Simulation summary

compound, symmetry, system, theory, remark, result, experimental value
LaPdAuSn, "P-3m1, trigonal", -, r²SCAN, -, quadrupole coupling size (Pd) 82.4 MHz; highest NQR line (Pd) 24.7 MHz, -
BiOS, "I4/mmm, tetragonal", -, r2SCAN with spin–orbit coupling, "The undoped crystal's own electrons and holes change the coefficient by 10 μV/K or more up to 10¹⁹ per cm³ at 600 K and up to 10²⁰ at 900 K, and the second set's often at heavier doping and lower temperature too. Those values hang on the gap, and on giving electrons and holes the same relaxation time. r2SCAN usually makes a gap too narrow. HSE06 gives these bands a gap of 0.92 eV", undoped Seebeck coefficient (300 K) -40 μV/K; undoped Seebeck coefficient (600 K) -26 μV/K; undoped Seebeck coefficient (900 K) -21 μV/K, -
LaCrGe₃, "P6₃/mmc, hexagonal", "V_Ge⁰, Ge-rich", r²SCAN, -, unrelaxed formation energy 0.87 eV; change of net moment 1.5 μB, -
RhAu₂Zn₅, "I4/mmm, tetragonal", -, r²SCAN, -, states at Fermi level with spin-orbit coupling 0.25 per eV per atom, -
Fe₂PtNi, "I4/mmm, tetragonal", "(100) surface plane, 3.6 Å film", r²SCAN, -, work function 4.7 eV, -
Co3Ni2, P4/mmm, -, r²SCAN, -, reflectance (450 nm) 63 %; reflectance (550 nm) 62 %; reflectance (633 nm) 65 %; reflectance (650 nm) 65 %, -
MgScPdNi, F-43m, -, r²SCAN, without LO-TO splitting, highest zone-center phonon frequency 289 cm⁻¹, -
SrBiNpO₆, "P-31c, trigonal", -, r²SCAN, -, energy above hull 114 meV/atom; cohesive energy 5.27 eV/atom; density 6.98 g/cm³; formation energy with spin-orbit coupling -2.422 eV/atom, -
Ti₂AlN/InGaP₂(001) contact, -, -, r2SCAN with HSE06 band edges, this method failed a lab check: a barrier's change between two contacts on one III–V crystal; this method failed a lab check: a barrier's change between two nitrides or other such compounds on Si or Ge, electron barrier 0.53 eV; hole barrier 1.20 eV, -
"F-43m SiGe(110) on a Pm-3m KZnF₃(100) substrate, lattice match 2", -, -, r2SCAN+rVV10, -, work of separation 0.962 J/m²; shortest distance across 1.64 Å; interface dipole 0.199 eV, -
FeB (iron monoboride), "P-6m2, hexagonal", -, SCAN, -, volume 8 Å³ per atom, "FeB (Pnma): volume = 8.23 Å³/atom (300 K, diffraction)"
InGa3As4, Pm, -, HSE, -, computed band gap 0.8 eV, "In0.25Ga0.75As (alloy, F-43m): band gap = 1.18 eV (film, strained on GaAs, optical measurement)"
NiTa₂O₆ (nickel tantalate), "P4₂/mnm, tetragonal", -, r2SCAN+U, -, mean linear thermal expansion (1000 K) 8.0 ppm/K; mean linear thermal expansion (1300 K) 8.1 ppm/K, -
Pd₂CuIn, "P4/mmm, tetragonal", -, r²SCAN, -, lowest optical phonon at the zone centre (negative if imaginary) 111.1 cm⁻¹; resistivity from phonons at 300 K (in the basal plane) 9.805 μΩ cm; resistivity from phonons at 300 K (along c) 5.595 μΩ cm; electron-phonon coupling constant λ 0.166; electrons' mean free path at 300 K 23.75 nm, -
CsNiInF₆, "Imma, orthorhombic", -, r2SCAN+U, -, energy above hull 0.0 meV/atom; density 4.57 g/cm³, -
Hf₂Se₃Te, "P3m1, trigonal", "Te_Se⁰ (site 6 of 6), 36-atom cell", rMS-RPBEl, -, density of states within about 0.4 eV of the Fermi level 0.196 states/eV per atom, -
MoTe2, P-6m2, -, r2SCAN with spin–orbit coupling, "The undoped crystal's own electrons and holes change the coefficient by 10 μV/K or more up to 10¹⁹ per cm³ at 900 K, and the second set's often at heavier doping and lower temperature too. Those values hang on the gap, and on giving electrons and holes the same relaxation time. r2SCAN usually makes a gap too narrow. HSE06 gives these bands a gap of 1.17 eV", "undoped Seebeck coefficient (a, 600 K) -150 μV/K; undoped Seebeck coefficient (a, 900 K) -57 μV/K", -
Cu₂AgIn₄, "R-3m, rhombohedral", -, HISS, -, volume 21 Å³ per atom, -
Zn3P2S8, P-4n2, "Zn on S's site, site 8i at 0.02 0.75 0.86", r2SCAN with HSE06 band edges, -, zero phonon line (hole capture at charge 0) 2.15 eV; relaxation energy (hole capture at charge 0) 1.39 eV; emission peak if radiative (hole capture at charge 0) 0.76 eV; emission width at 300 K (hole capture at charge 0) 0.64 eV, -
P6₃mc ZnO(0001)A on a Pbam Ca₂SnO₄(010) substrate, -, -, r2SCAN+rVV10, -, work of separation 2.03 J/m²; shortest distance across 1.91 Å; interface dipole 0.462 eV, -
NaH₃Se₂O₆ (sodium trihydrogen selenite), "P2₁/c, monoclinic", -, r²SCAN, -, bulk modulus 22 GPa, -
scheelite lutetium orthovanadate, -, mobile holes (h⁺), HSE06 with spin–orbit coupling, -, Seebeck coefficient at 300 K (doping 1e+18 per cm³) 726 μV/K; Seebeck coefficient at 300 K (doping 1e+19 per cm³) 528 μV/K; Seebeck coefficient at 300 K (doping 1e+20 per cm³) 332 μV/K; Seebeck coefficient at 300 K (doping 1e+21 per cm³) 158 μV/K, -
AgMgZnF₆, "C2/c, monoclinic", -, r²SCAN, -, elastic constant (C46) -7.8 GPa, -
SrPd(SeO₃)₂, "C2/c, monoclinic", at 300 K, r²SCAN, -, lattice thermal conductivity (a) 1.8 W/(m K); lattice thermal conductivity (b) 3.3 W/(m K); lattice thermal conductivity (c) 2.4 W/(m K), -
NbS₂ (niobium disulfide), "P6₃/mmc, hexagonal", -, rev-vdW-DF2, -, volume 19 Å³ per atom, -
Pm₃OSF₅, "Pm, monoclinic", -, r2SCAN shifted to the HSE06 gap, 4f levels left out, onset of direct absorption at 1 per μm 4.97 eV; computed onset above band gap 0.30 eV; onset of direct absorption at 10 per μm 5.15 eV; direct absorption at 589 nm 0.00 per μm; efficiency of an ideal solar cell 0.5 μm thick by direct absorption 0.0 %, -
P4₁2₁2 SiO₂(001)/F-43m ZnS(100) heterojunction, -, -, r2SCAN+rVV10 with HSE06 band edges, -, valence offset (film less substrate) -1.77 eV; conduction offset (film less substrate) 2.38 eV, "the interface of SiO2 with ZnS: valence band offset = 2.8 eV (ZnS's edge is the higher, (111) face)"
Gd₆GeTe₃Se₂, "C2/m, monoclinic", -, r²SCAN, not the ground state, net magnetic moment 3.6 μB per atom, -
Ba₂NiThO₆, "P6₃/mmc, hexagonal", -, r²SCAN, -, bulk modulus 124 GPa, -
Ca₄MgZn, "F-43m, cubic", -, r²SCAN, -, bulk modulus 25 GPa, -
AuVTe₂, "R-3m, rhombohedral", at 15 GPa, rSCAN, doubtful, mean Fermi velocity 2.919 10⁵ m/s, -
MgCu₅Au₇, "Imm2, orthorhombic", -, r²SCAN, -, mean interband ε2 from 800 to 2500 nm 38, -